[DFT (PBEsol)] Ti₂CN₄ (space group P3̄m1, no. 164), on the lattice of Hf2CN4: softest optical mode frequency at q = 0 (negative if unstable) = 41.89 cm^-1, average high-frequency dielectric constant = 10.54, orientationally averaged refractive index in the long-wavelength limit = 3.246
[r2SCAN+rVV10] Li₂MnF₅ (space group C2/c, no. 15): maximum local spin moment = 3.422 Bohr magnetons
[r2SCAN+rVV10] KTlAl₂Br₈ (space group R3̄, no. 148): effective mass of electrons = 2.60 m0
[DFT (r2SCAN)] Rb₂PdH₄ (1 0 0) surface (space group P4₂/mnm, no. 136), terminated by H over Rb₂PdH₂: outward shift δz of outer H atoms with respect to mid-slab = -0.17 angstrom
[r2SCAN+rVV10] C₁₃H₁₁NS₂ (space group P1̄, no. 2): V/N = 10.2 Å³ per atom
[DFT (r2SCAN)] CrFeCoGe (space group Imm2): d ln M/d ln V = 1.71, bulk modulus (K) = 168 GPa
[DFT (r2SCAN)] Cr₃Al₄Ga₄ (space group Cm, no. 8): theoretical density = 5.961 g/cm³, avg. NN distance rNN = 2.536 angstrom, unit-cell edge length a = 8.947 angstrom, cell length b = 3.518 angstrom, cell length c = 9.781 angstrom, β (conventional cell) = 100.8 degrees
[optB88-vdW] cinnabar-type mercury telluride, +1.2% shear strain between [11-20] and [0001] (remark: without LO-TO splitting): ω_max(Γ) = 157 cm^-1; vs expt.: HgTe (zinc blende, F-43m): highest zone-centre phonon 116 cm⁻¹ (film, 1.5 K, resonant Raman scattering)